First-principles data

## Li2Ag3Zn2AlF12 (I41/a)
a hybrid's calculation of manganese's light (HSE06 ΔSCF on r²SCAN+U's structure, scaled to measurement) results
energy of Mn²⁺'s emission: 2.15 eV

## Ba₃Zn₆Si₄TeO₂₀ (C2/m)
a hybrid's calculation of manganese's light (HSE06 ΔSCF on r²SCAN+U's structure, scaled to measurement) results
energy of Mn²⁺'s emission: 1.425 eV